r²SCAN+U predicts that MnVF4 (space group Cmmm) has a S$_{vib}$ at 50 K of 9.6 J/(mol K), a S$_{vib}$ at 100 K of 37.8 J/(mol K), a S$_{vib}$ at 200 K of 97.2 J/(mol K), a S$_{vib}$ at 298 K of 145.2 J/(mol K), a S$_{vib}$ at 600 K of 241.2 J/(mol K) and a S$_{vib}$ at 1000 K of 315.6 J/(mol K). PBEsol+DMFT predicts that a thin (11$\bar{2}$0)-oriented layer of V$_2$TiC$_2$ (about 7 Å thick (on the ordered crystal's own axes), with Zr for the outermost Ti) has an electronic specific-heat coefficient γ of 11.445 mJ/(mol K²). PBEsol+DMFT predicts that infinite-layer CuSrO$_2$ (space group P4/mmm) (-1.6% biaxial strain in the (001) plane) has an electronic specific-heat coefficient γ of 2.772 mJ/(mol K²). PBEsol+DMFT gives orthorhombic Fe$_2$P (space group Pnma) an electronic specific-heat coefficient γ of 28.593 mJ/(mol K²). DFT (r2SCAN) predicts that tetragonal ordered Sr$_{0.5}$Ca$_{0.5}$Zn (space group P4/mmm) has an E above hull of 62 meV per atom, an energy of cohesion of 1.88 eV per atom, a D(E$_F$) of 0.60 per eV per atom, a band-structure Sommerfeld coefficient γ$_{band}$ of 2.80 mJ/(mol K²) and a density ρ of 3.99 g/cm³. PBEsol+DMFT gives orthorhombic PdSe$_2$F (space group C222$_1$) an electronic specific-heat coefficient γ of 4.396 mJ/(mol K²). DFT (r2SCAN) gives tetragonal Ga$_3$PdLa (space group I4mm) an E above hull of 19 meV per atom, an energy of cohesion of 4.11 eV per atom, a D(E$_F$) of 0.41 per eV per atom, a band-structure Sommerfeld coefficient γ$_{band}$ of 4.90 mJ/(mol K²) and a density ρ of 7.54 g/cm³. PBEsol+DMFT gives Ti2W3 (space group R-3m) an electronic specific-heat coefficient γ of 14.565 mJ/(mol K²). DFT (r2SCAN) gives monoclinic Ga$_{11}$PdMg$_{17}$ (space group Cm) an E above hull of 45 meV per atom, an energy of cohesion of 2.38 eV per atom, a D(E$_F$) of 0.35 per eV per atom, a band-structure Sommerfeld coefficient γ$_{band}$ of 24.4 mJ/(mol K²) and a density ρ of 3.89 g/cm³. DFT (r2SCAN) gives Zr3Zn2Al (space group Cmmm) an E above hull of 71 meV per atom, an energy of cohesion of 4.27 eV per atom, a D(E$_F$) of 0.56 per eV per atom, a band-structure Sommerfeld coefficient γ$_{band}$ of 7.86 mJ/(mol K²) and a density ρ of 6.39 g/cm³. DFT (r2SCAN) predicts that orthorhombic TeO$_2$ (space group Fdd2) has a S$_{vib}$ at 50 K of 8.1 J/(mol K), a S$_{vib}$ at 100 K of 22.5 J/(mol K), a S$_{vib}$ at 200 K of 48.9 J/(mol K), a S$_{vib}$ at 298 K of 70.2 J/(mol K), a S$_{vib}$ at 600 K of 115.5 J/(mol K) and a S$_{vib}$ at 1000 K of 152.1 J/(mol K). Measurements on TeO2 (P41212) find a standard entropy of 17.7 cal/(mol K) (298 K). DFT (PBEsol) predicts that cotunnite-type CaF$_2$ has a lowest q = 0 optical phonon frequency ν$_{opt}$ (minus sign if imaginary) of 85.89 cm⁻¹, a direction-averaged CLTE at 300 K of 19.57 ppm/K, a mode-averaged Grüneisen parameter at T = 300 K of 1.567, a heat capacity C$_p$ at 300 K of 67.47 J/(mol K) and an entropy S at T = 298.15 K of 72.39 J/(mol K). As measured, CaF2 (Fm-3m) has a linear thermal expansion coefficient of 18.9 10⁻⁶/K (300 K) and a heat capacity of 16 cal/(mol K) (273 to 303 K, average over range). As measured, CaF2 (fluorite, Fm-3m) has a Grüneisen parameter of 1.839 (295.5 K, pulse ultrasonic) and a standard entropy of 68.87 J/(mol K) (298.15 K). DFT (r2SCAN) gives Sc3PuS4 (space group R-3m) an E above hull of 13 meV per atom, an energy of cohesion of 5.52 eV per atom, a D(E$_F$) of 0.70 per eV per atom, a band-structure Sommerfeld coefficient γ$_{band}$ of 13.20 mJ/(mol K²), a density ρ of 5.60 g/cm³ and a formation energy with SOC of -2.112 eV per atom. DFT (r2SCAN) predicts that Pt4Cu4Au5 (space group I4/m) has an E above hull of 57 meV per atom, an energy of cohesion of 4.32 eV per atom, a D(E$_F$) of 0.38 per eV per atom, a band-structure Sommerfeld coefficient γ$_{band}$ of 11.6 mJ/(mol K²), a density ρ of 17.15 g/cm³ and a formation energy with SOC of -0.060 eV per atom. DFT (r2SCAN) gives tetragonal Pt$_2$YB$_2$C (space group I4/mmm) an E above hull of 62 meV per atom, an energy of cohesion of 6.61 eV per atom, a D(E$_F$) of 0.37 per eV per atom, a band-structure Sommerfeld coefficient γ$_{band}$ of 5.28 mJ/(mol K²), a density ρ of 11.05 g/cm³ and a formation energy with SOC of -0.688 eV per atom. PBEsol+DMFT predicts that SrCoNiP2 (space group F222) (F222 order) has an electronic specific-heat coefficient γ of 11.735 mJ/(mol K²). PBEsol+DMFT predicts that zircon-type CrLuO$_4$ has an electronic specific-heat coefficient γ of 39.054 mJ/(mol K²). DFT (r2SCAN) predicts that tetragonal Pt$_9$NiCr$_2$ (space group P4/mmm) has an E above hull of 6 meV per atom, an energy of cohesion of 5.48 eV per atom, a D(E$_F$) of 1.24 per eV per atom, a band-structure Sommerfeld coefficient γ$_{band}$ of 35.2 mJ/(mol K²), a density ρ of 18.1 g/cm³ and a formation energy with SOC of -0.241 eV per atom. PBEsol+DMFT gives tetragonal Zn$_4$WTi (space group P4/mmm) an electronic specific-heat coefficient γ of 8.694 mJ/(mol K²). DFT (r2SCAN) gives Sc3Cu2Zn4 (space group C2/m) an E above hull of 17 meV per atom, an energy of cohesion of 3.21 eV per atom, a D(E$_F$) of 0.51 per eV per atom, a band-structure Sommerfeld coefficient γ$_{band}$ of 10.71 mJ/(mol K²) and a density ρ of 5.87 g/cm³. PBEsol+DMFT gives orthorhombic ZnCo$_3$La$_4$ (space group Pmm2) (on the lattice of La4Pt3Zn) an electronic specific-heat coefficient γ of 40.576 mJ/(mol K²). r²SCAN+U predicts that monoclinic FeYF$_5$ (space group C2/c) has a heat capacity C$_v$ at 50 K of 35.0 J/(mol K), a heat capacity C$_v$ at 100 K of 81.9 J/(mol K), a heat capacity C$_v$ at 200 K of 131.6 J/(mol K), a heat capacity C$_v$ at 298 K of 151.2 J/(mol K), a heat capacity C$_v$ at 600 K of 168.0 J/(mol K) and a heat capacity C$_v$ at 1000 K of 172.2 J/(mol K). DFT (r2SCAN) gives orthorhombic PdMg$_2$Sc$_3$ (space group Cmmm) an E above hull of 37 meV per atom, an energy of cohesion of 3.59 eV per atom, a D(E$_F$) of 0.68 per eV per atom, a band-structure Sommerfeld coefficient γ$_{band}$ of 9.66 mJ/(mol K²) and a density ρ of 3.75 g/cm³. PBEsol+DMFT gives cubic IrRuSc$_2$ (space group Fm$\bar{3}$m) (on the lattice of Sc2RuCo) an electronic specific-heat coefficient γ of 4.256 mJ/(mol K²). DFT (r2SCAN) predicts that cubic Al$_2$Fe$_6$B (space group Fm$\bar{3}$m) has an E above hull of 151 meV per atom, an energy of cohesion of 4.68 eV per atom, a D(E$_F$) of 0.80 per eV per atom, a band-structure Sommerfeld coefficient γ$_{band}$ of 17.01 mJ/(mol K²) and a density ρ of 6.28 g/cm³. DFT (r2SCAN) gives orthorhombic PtSc$_2$Y (space group Cmcm) an E above hull of 44 meV per atom, an energy of cohesion of 5.21 eV per atom, a D(E$_F$) of 1.32 per eV per atom, a band-structure Sommerfeld coefficient γ$_{band}$ of 12.44 mJ/(mol K²), a density ρ of 6.50 g/cm³ and a formation energy with SOC of -0.751 eV per atom. PET-MAD, anharmonic (SCPH), at 300 K, on a structure that the potential relaxed and DFT didn't gives cubic MoAg$_2$O$_4$ (temperature: 300) a volume at 300 K from SCPH with a machine-learned potential of 14.46 Å3/atom and a S$_{vib}$ (300 K, SCPH, MLIP) of 212.1 J/(mol K). Experiment gives it a volume of 14.45 Å³/atom (298 K, diffraction) and a standard entropy of 213 J/(mol K) (298 K). r²SCAN+rVV10, harmonic, at constant volume gives orthorhombic Al$_2$MgTe$_4$ (space group Amm2) a harmonic vibrational heat capacity at 298 K calculated with r2SCAN of 162.4 J/(mol K). DFT (r2SCAN) predicts that tetragonal La$_2$AsN (space group P4/nmm) has an E above hull of 75 meV per atom, an energy of cohesion of 5.49 eV per atom, a D(E$_F$) of 0.04 per eV per atom, a band-structure Sommerfeld coefficient γ$_{band}$ of 0.40 mJ/(mol K²) and a density ρ of 6.08 g/cm³. PET-MAD, harmonic, at constant volume, on a structure that the potential relaxed and DFT didn't predicts that triclinic GeSbBr$_8$ (space group P$\bar{1}$) has a lattice specific heat C$_v$ at 298 K (harmonic phonons, ML potential) of 240 J/(mol K). PBEsol+DMFT gives Y2Co4Si3P (space group P4mm) (-1% uniaxial strain along [110]) an electronic specific-heat coefficient γ of 20.84 mJ/(mol K²). DFT (r2SCAN) predicts that monoclinic V$_2$ScAgO$_7$ (space group C2) has a S$_{vib}$ at 50 K of 31 J/(mol K), a S$_{vib}$ at 100 K of 80 J/(mol K), a S$_{vib}$ at 200 K of 174 J/(mol K), a S$_{vib}$ at 298 K of 249 J/(mol K), a S$_{vib}$ at 600 K of 410 J/(mol K) and a S$_{vib}$ at 1000 K of 542 J/(mol K).